The ionization potential is 7.65 eV for magnesium (Mg), 5.86 eV for terbium (Tb), 6.11 eV for calcium (Ca), 7.46 eV for rhodium (Rh), 21.56 eV for neon (Ne) and 6.83 eV for hafnium (Hf).